[PET-OMat-S (machine-learned potential)] PtTe (space group P-6m2, No. 187): atomic volume = 22.7 Å³ per atom; vs experiment: PtTe (P63/mmc): volume 19.93 Å³/atom (diffraction)
[a learned potential, harmonic, on a structure that the potential relaxed and DFT didn't] BaSbO3 (space group P213, No. 198): lowest Γ-point optical phonon frequency from a machine-learned potential (negative if imaginary) = -74 1/cm, ML-potential frequency of the top Gamma-point phonon excluding the LO shift = 676 1/cm, phonon ω_min over cell-doubling q (ML potential, < 0 if imaginary) = -49 1/cm, MLIP minimum phonon frequency ω_min (negative if imaginary, otherwise 0) = -74 1/cm, MLIP maximum phonon frequency = 689 1/cm; vs experiment: BaSbO3 (breathing-distorted cubic perovskite, Fm-3m): highest zone-centre phonon 672 cm⁻¹ (powder, Raman scattering)
[PBE+D3(BJ)] VSe2 (vanadium diselenide) (space group P-3m1, No. 164), sheet, 1 layer (remark: not the ground state): cleavage energy = 0.60 J m-2
[r²SCAN+rVV10] LT-magnesium nickel hydride: ΔEf = -0.30 eV/atom
[PBEsol+DMFT at 600 K, paramagnetic] AlCoLiF6 (space group P42nm, No. 102), double counting: following, kelvin: 600: largest screened local moment along one axis from paramagnetic DMFT = 2.9 Bohr magnetons, largest equal-time local moment ⟨m_z²⟩^(1/2) from dynamical mean-field theory (DMFT) = 2.96 Bohr magnetons
[r²SCAN+rVV10] Ga4Ni3Na6K2 (space group P-3m1, No. 164), point defect O_i: binding energy of an extra oxygen atom to the host lattice = 3.89 eV, relaxation volume of one O interstitial = -31.9 Å^3, total magnetic moment of the cell with one extra O atom relative to the pristine cell = 0.00 Bohr magnetons
[r²SCAN+rVV10] Al4MgO7 (space group R-3, No. 148): density = 2.57 g/cm³, decomposition energy ΔEd (compound minus competing phases) = 248 meV/atom, E_coh per atom = 6.14 eV/atom; vs experiment: Al4MgO7 (spinel, Fd-3m): density 3.63 g/cm³ (synthetic, alumina-rich)
[LDA] ordered BaAl0.5Ga0.5SiH (space group Cm, No. 8) (remark: doubtful): effective mass of electrons = 0.26 mₑ
[HSE06] RbBrF6 (rubidium hexafluorobromate) (space group R-3, No. 148): calculated lowest direct bandgap = 5.26 eV
[r2SCAN] U3B2N3 (space group Cmmm, No. 65), anion: N: ΔE_rxn for hydrolytic decomposition yielding NH3 = -2.59 eV per H₂O
[r²SCAN+U] FeMnLiF6 (space group R3, No. 146): density = 3.55 g/cm³, decomposition energy ΔEd (compound minus competing phases) = 27 meV/atom
[MACE-MPA-0 (machine-learned potential)] SnAgAu2 (space group P-6m2, No. 187): C11 = 66.17 GPa, C12 = 76.68 GPa, C13 = 61.66 GPa, C33 = 117.9 GPa, C44 = 20.16 GPa
[PBE] NiAs-type ZrTe (space group P63/mmc): ΔEf = -0.85 eV/atom
[r2SCAN] NbTiGdN4 (space group Cmc21, No. 36): max. atomic moment = 6.85 Bohr magnetons, net magnetization = 0.00 T, abs((N_↑ − N_↓)/(N_↑ + N_↓)) at EF = 0.0 %, energy of the lowest non-ferromagnetic order relative to the ferromagnetic state = 0.0 meV per magnetic atom
[PBE] AlCuPt2 (space group P3m1, No. 156): ΔEf = -0.33 eV/atom
[a learned potential, quasi-harmonic to first order, on a structure that the potential relaxed and DFT didn't] Hg2Au5MgPr2 (space group R-3m, No. 166): orientationally averaged coefficient of linear thermal expansion α at room temperature from a machine-learned interatomic potential = 17.1 ×10⁻⁶ K⁻¹, MLIP-predicted mode-averaged Gruneisen parameter at room temperature = 2.58, constant-volume temperature derivative of pressure at room temperature from a machine-learned force field = 4.92 MPa/K, αa(300 K) from a machine-learned interatomic potential = 20.2 ×10⁻⁶ K⁻¹, αb (300 K, MLIP) = 20.2 ×10⁻⁶ K⁻¹, αc (300 K, MLIP) = 10.9 ×10⁻⁶ K⁻¹
[r2SCAN] Cr4FeKSe8 (space group F-43m, No. 216): calculated lowest direct bandgap = 0.89 eV
[r2SCAN] CdIr5Ba4 (space group Pmmm, No. 47): max. atomic moment = 0.41 Bohr magnetons, net magnetization = 0.03 T, abs((N_↑ − N_↓)/(N_↑ + N_↓)) at EF = 22 %
[r²SCAN+rVV10] NaBe2(BO3)F2 (NBBF) (space group Cc, No. 9): decomposition energy ΔEd (compound minus competing phases) = 35 meV/atom
[PBEsol] In3TiN4 (space group Pm-3m, No. 221): atomic volume = 12.0 Å³ per atom
[PET-MAD-S 1.6 (machine-learned potential)] theta-tantalum nitride: atomic volume = 10.7 Å³ per atom; vs experiment: volume 10.78 Å³/atom (diffraction)
[r2SCAN] Mn4Sc4Si7 (space group I4/mmm, No. 139): abs((N_↑ − N_↓)/(N_↑ + N_↓)) at EF = 0.0 %
[PBE] Cr4V3Si2B10 (space group Cmmm, No. 65): density = 5.46 g/cm³, decomposition energy ΔEd (compound minus competing phases) = 15 meV/atom, E_coh per atom = 6.06 eV/atom, electronic density of states at the Fermi level N(EF) = 0.40 per eV per atom
[PBEsol] fluorite-type PtSn2 (space group Fm-3m), +1.5% uniaxial strain along [111]: bulk resistivity × MFP, basal plane = 13.90 10⁻¹⁶ Ω m², ρλ product along [001] = 13.39 10⁻¹⁶ Ω m², E_strained − E_unstrained = 1.224 meV/atom, longitudinal stress in uniaxial tension (+) or compression (−) = 1.117 GPa
[r²SCAN+rVV10] TiNaRbO3 (space group C2/c, No. 15): density = 3.86 g/cm³, decomposition energy ΔEd (compound minus competing phases) = -20 meV/atom, E_coh per atom = 5.28 eV/atom
[rev-vdW-DF2] ThSe3 (space group P21/m): ΔEf = -1.36 eV/atom
[GW (G0W0 from PBE)] antifluorite potassium telluride, at 4.5 GPa: calculated electronic band gap = 4.20 eV
[r²SCAN+U] Mn2K3Sb3O12 (space group P1, No. 1): max. atomic moment = 4.16 Bohr magnetons, net magnetization = 0.00 T, energy of the lowest non-ferromagnetic order relative to the ferromagnetic state = -4 meV per magnetic atom
[DD-r²SCANH] Li2SiF6 (lithium hexafluorosilicate) (space group P-31m, No. 162): DD-r²SCANH direct–fundamental gap difference Eg,dir − Eg = 0.03 eV
[r2SCAN] BaNi2P2O8 (space group R-3, No. 148): magnetic moment per atom = 0.00 μB/atom
[PBE] α-NaFeO2-type HfSrN2: density = 8.44 g/cm³, decomposition energy ΔEd (compound minus competing phases) = 25 meV/atom, E_coh per atom = 5.98 eV/atom
[r2SCAN] ordered Cs0.5Li0.5TaO3 (space group Fm-3m, No. 225): atomic volume = 13.1 Å³ per atom